Computed values

antifluorite Na₂O / PBEsol / calculated band gap: 1.94 eV
libethenite-type Zn₂PO₅H / HSE06 / calculated band gap: 5.16 eV
hexagonal LiO [P63/mmc], -1.5% biaxial strain in the (11-20) plane / GW (G0W0@PBE) / calculated band gap: 5.41 eV; vs experimental value: unstrained LiO (P63/mmc): optical gap = 3.0 eV (powder, 295 K, UV/Vis diffuse reflectance)
Lu₂YbF₈ [Cm] / HSE06 / calculated band gap: 3.29 eV
BiB3O6 [Pca21] / HSE06 / calculated band gap: 5.37 eV; vs experimental value: BiB3O6 (C2): band gap = 4.55 eV (single crystal)
alpha-cristobalite SiO2 [P43212], (001) surface, 8.8 Å film / HSE06 / calculated band gap: 5.31 eV; vs experimental value: bulk SiO2 (amorphous, fused silica): band gap = 9.0 eV (298 K)
ordered In₀.₅Ga₀.₅P [P3m1] / PW91 / calculated band gap: 0.47 eV; vs experimental value: In0.5Ga0.5P (alloy, F-43m): band gap = 1.9 eV (295 K)
FeCoSr₃O₇ [I4mm] / r²SCAN / calculated band gap: 0.00 eV
ordered Na₀.₅Li₂.₅BN₂ [P2/c] / r²SCAN / calculated band gap: 3.47 eV
AlBNP [P3m1], -1.5% uniaxial strain along [1-100] / GW (G0W0@PBE) / calculated band gap: 1.90 eV
β-HgAg₂I₄ / r2SCAN+rVV10 / calculated band gap: 1.54 eV; vs experimental value: HgAg2I4 (I-4): band gap = 2.45 eV (nanostructure, diffuse reflectance)
K2SCl6 [Fm-3m] / r²SCAN / calculated band gap: 2.19 eV